DFT results

According to HSEsol, Br1 Cl2 La2 (C2/m) has an E$_f$ of -2.04 eV/atom.
At the WC level, BiRuO3 (R3c) (remark: doubtful: it includes the strain energy of another functional's geometry) shows an E$_f$ of -1.06 eV/atom.
At the DFT (r2SCAN) level, Hg4 N1 Zn2 (P$\bar{3}$m1) shows a mass per unit volume of 11.84 g/cm3, an E$_{compound}$ − E$_{competing}$ phases of 89 meV per atom, an atomization energy per atom of 1.29 eV/atom and a total density of states (TDOS) at E$_F$ of 0.20 per eV per atom.
At the r2SCAN+rVV10 level, RbBeP (P63/mmc) shows a mass per unit volume of 3.13 g/cm3 and an atomization energy per atom of 3.27 eV/atom.
At the TPSS level, a 2D slab of Ge1 S1 Se1 (P3m1) (4L) (remark: doubtful) shows a surface electron affinity χ of 5.98 eV.
According to DFT (PBE), ordered In$_{0.5}$Ga$_{0.5}$AsN$_2$ (P3m1) has a computed energy gap of 0.00 eV.
According to DFT (r2SCAN), In1 Si1 Te3 (P$\bar{3}$1m) has a computed Kane energy E$_P$ of the lowest direct interband transition of 0.09 eV.
At the r2SCAN+U fit to orders, Monte Carlo level, Fe3 O6 Ti1 (P1) (transition: Curie) shows a Curie temperature from exchange parameters fitted to energies of magnetic configurations of 237 K.
According to r2SCAN+rVV10, Cs2 I7 Ta1 (Fm$\bar{3}$m) has a mass per unit volume of 4.34 g/cm3, an E$_{compound}$ − E$_{competing}$ phases of 192 meV per atom and an atomization energy per atom of 2.88 eV/atom.
At the hybrid DFT (HSE06) level, Cd1 Na2 S4 Si1 (Pmn2$_1$) shows a computed smallest valence-to-conduction band separation at the same k-point of 3.21 eV.
According to DFT (r2SCAN), Al1 Au1 Lu1 (Pnma) has a total magnetic moment per atom of 0.00 μB/atom.
According to DFT (r2SCAN), O8 Ra4 Sr1 U1 (C2/m) has a V/N of 20.1 Å³/atom.
According to DFT (r2SCAN), Au3 Cd5 (I4/mcm) has a V/N of 19.8 Å³/atom. In experiments on it, the volume is 19.25 Å³/atom (diffraction).
At the DFT (r2SCAN) level, hcp Sc (P6$_3$/mmc) shows a density of electronic states g(E) within roughly 0.2 eV on either side of the Fermi level of 1.917 states/eV per atom and an avg. Fermi velocity v$_F$ of 2.366 10⁵ m/s.
According to SevenNet-l3i5 (machine-learned potential), N1 Nb1 (P6$_3$mc) has a total-energy difference E − E_P63/mmc of 337.8 meV per atom.
At the a study of an altermagnet's splitting in HSE06 (with r2SCAN's k-mesh correction) level, Fe1 In1 O5 Sr2 (Ima2) (remark: from a coarse k-mesh) shows an average altermagnetic splitting ⟨ΔE⟩ from HSE06 of 0.002 eV.
At the DFT (PBEsol) level, ScInN2 (P4/mmm) shows an E$_f$ of -0.91 eV/atom.
According to DFT (PBEsol), As2 B1 Ga1 (R3m) has a unit-cell parameter a of 3.681 Å, a c lattice constant of 18.40 Å, a mass per unit volume of 5.316 g/cm3 and a mean nearest-neighbor separation of 2.174 Å.
At the DFT (r2SCAN) level, the (110) surface of WGa4 (Im-3m) (another cut) shows a specific surface energy of 1.63 J/m².
At the DFT (r2SCAN) level, BaPb2Bi2Sb2 (R-3m) shows a V/N of 37.2 Å³/atom.
At the DFT (PBEsol) level, L12 ScAl$_3$ (with the lattice vectors of ScGa$_3$) shows a ρ(300 K) of 5.9 μΩ·cm.
At the DFT (PBE) level, rock-salt TiC (Fm-3m) shows a V/N of 10.2 Å³/atom. Measurements on it find a volume of 10.13 Å³/atom (diffraction).
According to DFT (PBEsol), Mo1 Si6 W2 (C222) (+1% isotropic strain within the (100) plane) has a frequency of the lowest Γ-point optical mode (negative values denote imaginary frequencies) of 151.7 cm^-1.
At the DFT (PBE) level, Al7 In2 Ni6 (R3) (uniaxial strain ∥ [1$\bar{1}$00]: +2.4%) shows a density of electronic states g(E) within roughly 0.4 eV on either side of the Fermi level of 0.306 states/eV per atom, an elastic strain energy of 4.673 meV per atom and an axial stress under uniaxial loading (tensile positive) of 4.155 GPa.